- Mg2PdAg in P4/mmm: DFT (r2SCAN) EFG tensor eigenvalue V_zz for Mg 0.02 ×10²¹ V/m², EFG tensor eigenvalue V_zz for Pd 2.14 ×10²¹ V/m², η of the EFG at Pd 0.00, size of the Pd NMR quadrupolar coupling C_Q 34.1 MHz, highest ν_NQR(Pd) 10.2 MHz, EFG tensor eigenvalue V_zz for Ag -0.44 ×10²¹ V/m²
- Ag9Cu in P4/mmm, (101) surface, 11.3 Å film: HSE03 theoretical bandgap 0.0 eV
- TiSn4O10 in P-1: HSE06 with spin-orbit coupling where it matters, averaged at 300 K, over all directions average hole effective mass (HSE06) 1.71 mₑ
- cubic AgTaO3: BLYP volume per atom 13 Å3/atom [expt.: AgTaO3 (R3c): volume 12.10 Å³/atom (diffraction)]